Calculated properties

crystal	space group	case	theory	remark	result	experiment
L21 Ru$_{2}$MnGe	-	-	rev-vdW-DF2	-	spin moment of manganese 2.98 μB	ordered moment = 3.8 μB (for Mn, neutron diffraction)
ZrPd$_{8}$In$_{2}$	C2/m, #12	-	DFT (r2SCAN)	-	unscreened Drude ħω_p 3.64 eV; smallest principal Drude plasma energy ħω_p 3.43 eV; plasmonic quality factor −ε$_{1}$/ε$_{2}$ at 633 nm 0.06; total solar absorptance of an opaque surface 39 %; VLT (10 nm film) 21 %; width of the hyperbolic region 0.00 eV	-
3R-CuAlO$_{2}$	-	-	DFT (r2SCAN)	-	shear elastic modulus 88.6 GPa; Young's modulus (Y) 230 GPa; Poisson coefficient 0.30; density 5.14 g/cm3; bulk modulus −V(∂P/∂V) 181 GPa; elastic anisotropy (universal index) 2.5	density = 5.104 g/cm³ (rhombohedral, X-ray), bulk modulus = 200 GPa (high-pressure X-ray diffraction)
K$_{3}$Fe$_{5}$(PO$_{4}$)$_{6}$	C2/c, #15	-	r2SCAN+U	-	number of electrons in occupied 3p states per K atom 6.0; K 3p-band center vs. VBM (occupied states) -11.37 eV; number of electrons in occupied 3d states per Fe atom 5.6; Fe 3d-band center vs. VBM (occupied states) -5.91 eV; number of electrons in occupied 3p states per P atom 1.0; P 3p-band center vs. VBM (occupied states) -5.24 eV	-
Ca$_{2}$Mn$_{3}$O$_{8}$	C2/m, #12	-	hybrid DFT (HSE06)	-	calculated bandgap 3.3 eV	-
GdSbO$_{4}$	P2/c, #13	-	hybrid DFT (HSE06)	-	S-wave velocity of the polycrystalline material 3.058 km/s; Debye temperature Θ$_{D}$ from the average sound velocity 430.9 K	-
La$_{2}$Cu$_{4}$AlSi$_{3}$	P$\bar{4}$m2, #115	-	DFT (r2SCAN)	-	V$_{zz}$(La) 6.80 ×10²¹ V/m²; EFG asymmetry parameter η at the La site 0.69; magnitude of e²qQ/h at the La site 33.9 MHz; position of the highest-frequency peak in the lanthanum NQR spectrum 6.89 MHz; V$_{zz}$(Al) -2.95 ×10²¹ V/m²; EFG asymmetry parameter η at the Al site 0.00	-
3C-SiC	F-43m	Ga on Si's site, in the growth that favours it most	r2SCAN with HSE06 band edges	further charges may be stable	formation energy at the VBM for charge state -1 2.87 eV	-